DFT results

double perovskite Ba2ScTaO6 (Fm-3m) was studied in r2SCAN, where its elastic bulk modulus equals 163 GPa, its shear modulus μ equals 103 GPa and its elastic modulus equals 255 GPa.
Within r2SCAN, tetragonal LiOH (I41/acd) is found to have an elastic bulk modulus of 52 GPa, a shear modulus μ of 33 GPa and an elastic modulus of 81 GPa. Measurements on LiOH (P4/nmm) find a bulk modulus of 11.4 GPa (neutron powder diffraction).